DFT results

DFT-r2SCAN gives tetragonal CsGdS₄ (P4/nbm, #125) a volume of 26.1 Å³ per atom.

MS0 predicts that NbMoSnC (P-3m1) has a volume of 15.1 Å³ per atom.

PET-OMAD-S+D3(BJ) (machine-learned potential) gives rhombohedral NaSbTe₂ (R3̄m, #166) a volume of 29.0 Å³ per atom.

r2SCAN+rVV10 gives rhombohedral AsSe₂Zr₂ (R3̄m, #166) a volume of 23.3 Å³ per atom.

DFT-r2SCAN predicts that KDP (H₂KO₄P) (I4̄2d, #122) has a volume of 11.9 Å³ per atom. Experiment gives it a volume of 12.02 Å³/atom (diffraction).

DFT-r2SCAN gives monoclinic CoY₃ (C2/m, #12) a volume of 27.0 Å³ per atom.

PET-OMAD-S (machine-learned potential) gives tetragonal AsLaO₄ (I4₁/amd, #141) a volume of 15.4 Å³ per atom.

PET-OMAD-S (machine-learned potential) gives ZrAl2B6 (R-3m) a volume of 9.2 Å³ per atom.

DFT-r2SCAN gives orthorhombic In₃LaRh (Pnma, #62) a volume of 24.0 Å³ per atom.

r2SCAN+U predicts that Li4Cu3FeO8 (R-3m) has a volume of 8.7 Å³ per atom.

WC predicts that orthorhombic AgAl (Cmme, #67) has a volume of 16.3 Å³ per atom. In the lab, AgAl (R-3m) shows a volume of 17.18 Å³/atom (diffraction).

OFR2 gives tetragonal MoTa₆ (I4/mmm, #139) (under an applied pressure of 3 GPa) a volume of 17.2 Å³ per atom.